Experimental results

Experiments find that RbNdS2 (R-3m, hexagonal axes, 12 atoms per cell, 293 K, diffraction) has a unit cell volume of 348.7 Å³.
Experiment gives Sc2Ir6B (Fm-3m, Z = 4, 298 K) a unit cell volume of 505.4 Å³.
Experiments find that VO2 (rutile, P42/mnm, Z = 2) has a unit cell volume of 59.15 Å³.
Experiment gives DyNi2B2C (I4/mmm, Z = 2, 295 K, neutron diffraction) a unit cell volume of 131 Å³.
Experiments find that CeO2 (Fm-3m, 12 atoms per cell, 298 K, diffraction) has a unit cell volume of 158.1 Å³.
Experiments find that ZrPdSi (Pnma, Z = 4, quoted from experiment) has a unit cell volume of 194.1 Å³.
Experiment gives CdP2H16C5Cl2O9 (P-1, Z = 2, 150 K, diffraction) a unit cell volume of 749.9 Å³.
Experiment gives TbAl (orthorhombic Pbcm, Pbcm, 16 atoms per cell, powder XRD) a unit cell volume of 375.5 Å³.
Experiment gives LuMn2Ge2 (I4/mmm, 10 atoms per cell, 300 K) a unit cell volume of 167.7 Å³.
Experiments find that C6H5O2N2Br (Pna21, 64 atoms per cell, 296 K, diffraction) has a unit cell volume of 735.6 Å³.
Experiments find that NiBi (NiAs type, P63/mmc, Z = 2) has a unit cell volume of 77.35 Å³.
Experiments find that Be4N6O19 (P3, 87 atoms per cell, diffraction) has a unit cell volume of 1043 Å³.
Experiments find that W2Zr (C15 Cu2Mg type, Fd-3m, Z = 8) has a unit cell volume of 441.6 Å³.
Experiment gives CaMn2Bi2 (trigonal La2O3-type, P-3m1, Z = 1, single crystal, 296 K, single-crystal XRD) a unit cell volume of 141.6 Å³.
Experiments find that TcBr4 (Pbca, Z = 8, 157 K, diffraction) has a unit cell volume of 1135 Å³.
Experiment gives Li13Sn5 (P-3m1, Z = 1, diffraction) a unit cell volume of 327.5 Å³.
Experiment gives MnCO3 (rhodochrosite, R-3c, hexagonal axes, Z = 6) a unit cell volume of 310.1 Å³.
Experiment gives TaC (rock salt, Fm-3m, 8 atoms per cell) a unit cell volume of 87.82 Å³.
Experiments find that Y2Ni7 (Gd2Co7 type, R-3m, hexagonal axes, 54 atoms per cell, powder) has a unit cell volume of 768.5 Å³.
Experiment gives Cs2TlMoF6 (Fm-3m, 40 atoms per cell, diffraction) a unit cell volume of 828.7 Å³.
Experiments find that RbAg2Fe(VO4)2 (P-3, Z = 1, 293 K, powder X-ray diffraction) has a unit cell volume of 192.2 Å³.
Experiments find that CaC6 (R-3m, hexagonal axes, Z = 3, X-ray diffraction) has a unit cell volume of 220.3 Å³.
Experiments find that Zn3P2H8O12 (Pnma, Z = 4, diffraction) has a unit cell volume of 972 Å³.
Experiments find that Ni4W (body-centred tetragonal, I4/m, Z = 2) has a unit cell volume of 116.6 Å³.